First-principles data

V3Se4 in P-1, +1.5% uniaxial strain along [001]; PET-OMat-S (machine-learned potential); V/N 18.2 Å³ per atom [measured: unstrained V3Se4 (C2/m): volume 18.24 Å³/atom (diffraction)]